Simulation summary

We ran r²SCAN+U on BaMgCrF7 (space group P21/c) and found that its bulk modulus B0 is 64 GPa.

When C8H20Br4N2Pb (space group P2_1/c) is calculated with r²SCAN shifted to the HSE06 gap with spin–orbit coupling, the zero-frequency electronic refractive index is 1.83, the optical dielectric constant is 3.37, the RI at 589 nm is 1.93, the Δn(λ → ∞) is 0.044, the refractive-index anisotropy at 589 nm is 0.083 and the direct absorption onset at α = 1 μm⁻¹ is 2.54 eV.

When pyrochlore V2Er2O7 is calculated with r²SCAN+U, the elastic modulus c11 is 385 GPa, the elastic modulus c12 is 136 GPa and the elastic modulus c44 is 90.8 GPa.

We ran r2SCAN on fcc In and found that its mean atomic volume is 26.4 Å³ per atom. In experiments on In (I4/mmm), the volume is 26.14 Å³/atom (diffraction).

When Ag4Ge2Te5 (space group R-3m) is calculated with r²SCAN+rVV10, the Ag 4d partial density of states at the Fermi level per eV per Ag atom is 0.17, the Ge 4s partial density of states at the Fermi level per eV per Ge atom is 0.15, the Ge 4p partial density of states at the Fermi level per eV per Ge atom is 0.077, the Te 5s partial density of states at the Fermi level per eV per Te atom is 0.005 and the Te 5p partial density of states at the Fermi level per eV per Te atom is 0.69.

We ran r²SCAN+rVV10 with HSE06 band edges on a film of CaPtO3 (010) [Cmcm] on LaScO3 (111) [Pnma] and found that its valence band offset of the film with respect to the substrate is 1.16 eV and its conduction band offset of the film with respect to the substrate is -1.57 eV.

When ordered Hg0.5Zn0.5SiAs2 (space group I-4) is calculated with HSEsol, the calculated band gap is 1.54 eV.

We ran r²SCAN+U on CoSO4 (space group Cmcm) and found that its size of the S NMR quadrupolar coupling CQ is 1.37 MHz and its highest zero-field quadrupole resonance frequency of the S nuclei is 0.699 MHz.

We ran r²SCAN+U shifted to the HSE06 gap on NbNiFrO2F4 (space group C2) and found that its zero-frequency electronic refractive index is 1.74, its optical dielectric constant is 3.03, its RI at 589 nm is 1.77, its Δn(λ → ∞) is 0.137, its refractive-index anisotropy at 589 nm is 0.158 and its Abbe number is 34.

We ran CAM-B3LYP on AlScGa2O6 (space group C2/m) and found that its calculated smallest direct gap is 6.863 eV.

When Nb4BSe5 (space group C2/m) is calculated with r2SCAN, the modulus of rigidity is 52.5 GPa, the modulus of elasticity in tension is 127 GPa, the Poisson's ratio ν is 0.21, the density is 6.54 g/cm³, the inverse volume compressibility is 71.2 GPa and the AU is 0.47.

We ran r2SCAN on SnCu4BaP2 (space group P4/mmm) and found that its mean atomic volume is 19.0 Å³ per atom.

When MoFe4Pt (space group F-43m) is calculated with r2SCAN, the mean atomic volume is 12.8 Å³ per atom.

When Cu8TeS5 (space group F-43m) is calculated with r2SCAN, the Vzz(Te) is 0.00 ×10²¹ V/m².

We ran PBEsol on SrHgSi (space group P63/mmc) (+0.8% uniaxial strain along [0001]) and found that its lowest ω_opt(Γ) (< 0 if imaginary) is 45.80 cm⁻¹.

We ran r²SCAN+U on MoP2O7 (space group C2) and found that its mean atomic volume is 12.1 Å³ per atom. In experiments on MoP2O7 (Pa-3), the volume is 12.53 Å³/atom (diffraction).

We ran r2SCAN on Cu3Au-type ZnPt3 and found that its maximum phonon energy is 27 meV.

When RhAsTe (space group Pca21) is calculated with HSE06, the calculated band gap is 0.92 eV.

We ran r2SCAN on Ga4Zn3IrLa2 (space group P-4m2) and found that its avg. Bader charge (La) is 1.50 e, its avg. Bader charge (Ir) is -1.32 e, its avg. Bader charge (Zn) is -0.26 e and its avg. Bader charge (Ga) is -0.22 e.

When Er2SrS4 (space group Pnma) is calculated with r2SCAN, the optical dielectric constant is 5.48, the vibrational part of the static dielectric constant is 9.69, the optical refractive index is 2.34, the birefringence is 0.074, the sub-gap reflectivity R is 0.161 and the electronic polarisability is 24.1 Å³ per formula unit.

When Sr2Ir12Si7 (space group P-3) is calculated with r2SCAN, the unscreened plasma frequency is 2.45 eV, the root mean square (RMS) electron velocity on the Fermi surface is 3.10 ×10⁵ m/s, the ρ0λ product is 26.8 ×10⁻¹⁶ Ω m², the minimum plasma frequency is 1.81 eV, the plasma frequency along the direction where it is highest is 3.37 eV and the resistivity × MFP along the best axis is 14.4 ×10⁻¹⁶ Ω m².

We ran r2SCAN on AlGaPtRu (space group Pmmm) and found that its ruthenium 4d occupation number per atom is 7.6, its ruthenium 4d band centre (filled states only, Fermi level at zero) is -2.85 eV, its platinum 5d occupation number per atom is 9.0, its platinum 5d band centre (filled states only, Fermi level at zero) is -4.65 eV, its gallium 4s occupation number per atom is 1.0 and its gallium 4s band centre (filled states only, Fermi level at zero) is -8.61 eV.

When the Ag (111)/ML arsenene junction is calculated with r²SCAN+rVV10, the work of separation without relaxation is 0.817 J/m^2, the interlayer distance is 2.583 Å, the work function Φ of the contact is 4.558 eV and the E_vac(with sheet) − E_vac(without sheet) is -0.425 eV.

When PtAgNaF6 (space group P-31c) is calculated with r²SCAN with spin–orbit coupling, the valence-band spin splitting Δv is 0.00 meV, the linear spin-splitting coefficient for holes is 0.00 eV Å, the spin splitting ΔCB is 0.00 meV and the SOC-induced spin-splitting parameter α (conduction band) is 0.00 eV Å.